First-principles data

formula; space group; theory; remark; result; observed
RbHoSnI6; P312; r2SCAN+rVV10 shifted to the HSE06 gap; 4f levels left out; "direct absorption edge (α = 1 μm⁻¹) 3.55 eV; theoretical onset–gap separation (E_onset − E_gap) 0.00 eV; direct absorption edge (α = 10 μm⁻¹) 3.62 eV; direct contribution to the absorption coefficient at 589 nm 0.00 per μm; η_max of an ideal 0.5 μm thick solar cell (direct transitions only) 1.1 %"; -
orthorhombic LaIn intermetallic; Cmcm; DFT (r2SCAN); -; "La 5d contribution to N(EF) in states per eV per La atom 0.52; La 4f contribution to N(EF) in states per eV per La atom 0.061; In 5s contribution to N(EF) in states per eV per In atom 0.026; In 5p contribution to N(EF) in states per eV per In atom 0.19"; -
rhombohedral SrCa8Bi6 intermetallic; R-3; r2SCAN+rVV10 and r2SCAN; -; "hole Fröhlich parameter αh 0.888; E_bind of the hole polaron 18 meV; polaron effective mass mp* (holes) 0.40 m_e; average energy of the polar longitudinal-optic modes 20 meV"; -
rhombohedral Sr3LaRh8 intermetallic; R3m; DFT (r2SCAN); -; DOS at EF 0.99 per eV per atom; -
tetragonal tantalum nickel arsenide Ta4NiAs; I422; DFT (r2SCAN); -; heat of formation -0.43 eV/atom; -
monoclinic lanthanum manganese indium selenide LaMnInSe3; P2_1/m; r2SCAN+rVV10; -; "electron effective mass along the b axis 1.4 m_e; electron effective mass me* along the a direction 2.2 m_e; me* (⊥ ab) 5.1 m_e"; -
monoclinic potassium thallium cerium sulfide K3TlCe2S6; C2/m; r2SCAN+rVV10; -; "mean atoms-in-molecules (AIM) charge on K 0.81 e; mean atoms-in-molecules (AIM) charge on Tl 0.56 e; mean atoms-in-molecules (AIM) charge on Ce 1.96 e; mean atoms-in-molecules (AIM) charge on S -1.15 e"; -
monoclinic cesium potassium indium chloride CsK2In3Cl6; C2/m; r2SCAN+rVV10; -; "principal EFG component Vzz at the Cs site 11.5 ×10²¹ V/m²; quadrupole asymmetry parameter for cesium 0.39; magnitude of the Cs quadrupole coupling constant 0.954 MHz; position of the highest-frequency peak in the cesium NQR spectrum 0.201 MHz; principal EFG component Vzz at the K site -1.13 ×10²¹ V/m²; quadrupole asymmetry parameter for potassium 0.24"; -
tetragonal LaPbS2F; P4/nmm; optPBE-vdW; doubtful: the cell is unstable against strain in DFT; "elastic modulus C11 99.34 GPa; elastic modulus C12 41.81 GPa; elastic modulus C13 37.04 GPa; elastic modulus C33 76.28 GPa; elastic modulus C44 -6.19 GPa"; -
CaGa2O4; P21/c; hybrid DFT (HSE06); -; atomic volume 13.4 Å³ per atom; volume = 13.29 Å³/atom (diffraction)
Ag5GeTe6; C2/m; r2SCAN+rVV10; -; heat of formation -0.03 eV/atom; -
orthorhombic sodium iridium oxide Na3IrO4; Cmmm; DFT (r2SCAN); -; spin-orbit-corrected cohesive energy E_coh 4.08 eV/atom; -